Computed values

Compound; Space group; System; experimental value; Theory; Result
BaSrO2; Pmmn; temperature: 300, carriers: holes, doping: 19; -; r2SCAN's bands with HSE06's correction to the gap (with spin-orbit coupling); calculated band gap with SOC 3.61 eV
YMnIn; Cmcm; -; -; r2SCAN; "crystallographic density Dx 6.33 g/cc; energy above the convex hull of competing phases 37 meV per atom; E_coh per atom 3.63 eV per atom; Fermi-level density of states 0.69 per eV per atom"
ZnTe; F-43m; +1% biaxial strain in the (001) plane, other dimensions held; unstrained ZnTe (zincblende, F-43m): hole mass = 0.65 m_e; WC; hole effective mass mh* harmonically averaged over directions 0.172 mₑ
BaCa4Mg4In; P4/m; -; -; PBE; magnetic moment 0.00 μ_B/atom
Li3RuRh; R3m; -; -; r2SCAN; "crystallographic density Dx 5.33 g/cc; E_coh per atom 3.28 eV per atom; Fermi-level density of states 0.56 per eV per atom"
SrZn2Al2; I4/mmm; -; -; r2SCAN; atomic volume 20.3 Å³/atom
RbIr4Si3; P4/mmm; -; -; r2SCAN; "lowest principal value of ρe-ph at 300 K from the r2SCAN functional 8.45 μΩ·cm; r2SCAN electrical resistivity anisotropy ratio (max/min) 7.57; phonon contribution to the resistivity at 77 K (Ziman formula, r2SCAN meta-GGA) 1.92 μΩ·cm; phonon-limited temperature coefficient of resistivity α (r2SCAN, 300 K) 0.37 % per K; τ_Drude(300 K) 25.2 fs; intraband plasma energy at the r2SCAN level 4.04 eV"
V2O5; Pnma; -; V2O5 (Pmmn): volume = 12.91 Å³/atom (diffraction); r2SCAN+rVV10; atomic volume 12.4 Å³/atom
CrSBr; P42/mmc; -; -; r2SCAN+rVV10; atomic volume 21.2 Å³/atom
BaHfF6; P42/mcm; -; -; HSE06; calculated minimum vertical gap between the valence and conduction bands 9.58 eV
RbNiCl3; P63/mmc; -; -; r2SCAN+rVV10; "G 10 GPa; modulus of elasticity in tension 25 GPa"
V2P; P-62m; -; -; r2SCAN; "crystallographic density Dx 5.90 g/cc; energy above the convex hull of competing phases 25 meV per atom; E_coh per atom 5.09 eV per atom; Fermi-level density of states 0.35 per eV per atom"
CaSnS3; R-3; -; -; r2SCAN+rVV10; "crystallographic density Dx 3.57 g/cc; energy above the convex hull of competing phases 70 meV per atom; E_coh per atom 4.22 eV per atom"
K2MnS2; P42/mcm; -; -; r2SCAN; "crystallographic density Dx 2.46 g/cc; E_coh per atom 3.46 eV per atom"
RbAgO2; Cmcm; -; -; r2SCANh; magnetic moment 0.00 μ_B/atom
rocksalt TiN; -; at 7.5 GPa; TiN (Fm-3m) at ambient pressure: volume = 9.49 Å³/atom (diffraction); r2SCAN; atomic volume 9.3 Å³/atom
TiMoN; P3m1; -; -; RPBE; "density of states within about 0.2 eV of the Fermi energy 0.434 states/eV per atom; average Fermi velocity 4.656 10⁵ m/s"
LaTh2BiSb2; P-3m1; -; -; PBEsol; "logarithmic average phonon frequency ω_log 10.0 meV; λep⟨(ħω)²⟩ 36 meV²"
ZrMnSi; Pnma; -; -; PBE; "crystallographic density Dx 6.13 g/cc; energy above the convex hull of competing phases -38 meV per atom; E_coh per atom 5.59 eV per atom; Fermi-level density of states 0.39 per eV per atom"
Zr2HfC3; P-3m1; -; -; PET-OMat-S (machine-learned potential); atomic volume 12.9 Å³/atom
B3 BeSe; -; -; -; PET-OMat-S (machine-learned potential); atomic volume 17.4 Å³/atom
AlIrO4; Cmmm; -; -; r2SCAN; "magnetovolume expansion 0.25 %; magnetic deformation ΣM 0.08 %"
PdIrSe2; P42/m; -; -; r2SCAN; atomic volume 19.6 Å³/atom
CsAu3Se2; P-3m1; -; -; r2SCAN+rVV10; heat of formation -0.48 eV per atom